compound & method & value [kJ/mol] \\
\hline
Cu (Fm-3m): Enthalpy of solution of dilute interstitial H in solid copper, per mole of H atoms relative to half an H2 gas molecule, from the Arrhenius slope of the Sieverts solubility (positive = endothermic) & experiment & 37.6 \\
SiO2 (P3121, tridymite, 298 K): SiO2(quartz) -> SiO2(tridymite) at 298 K, per mole SiO2 & experiment & 3.21 \\
MgTiO3 (R-3, polycrystal): Enthalpy of LiNbO3-type MgTiO3 (R3c, Mg and Ti in every cation layer) minus that of ilmenite-type MgTiO3 (R-3, alternating Mg and Ti layers), per mole of MgTiO3 at ambient pressure (±1.45); positive means that the ilmenite order is the more stable & experiment & 28.78 \\
Al2CoO4 (Fd-3m, powder): Linear coefficient alpha of the Co-Al cation disordering enthalpy of CoAl2O4, dH = alpha*x + beta*x^2 per mole of formula units (x = inversion parameter, beta = -18.3 kJ/mol). It is the dilute-limit enthalpy to form one antisite pair, Co on an octahedral Al site plus Al on a tetrahedral Co site; positive means it costs energy. Uncertainty 0.5 kJ/mol; fitted to site occupancies measured after quenching from 750-1200 degC & experiment & 45.3 \\
Nb (Im-3m): Activation energy for diffusion of dilute interstitial C in bcc niobium (migration barrier per mole of C, positive), from an Arrhenius fit over 1168 to 1567 K & experiment & 152 \\
NiO (Fm-3m, 1000 K): Heat of formation of Ni (cation) vacancies in NiO, created by taking up oxygen from O2 gas at 1000 K; dilute equilibrium vacancies, positive means heat is absorbed & experiment & 155 \\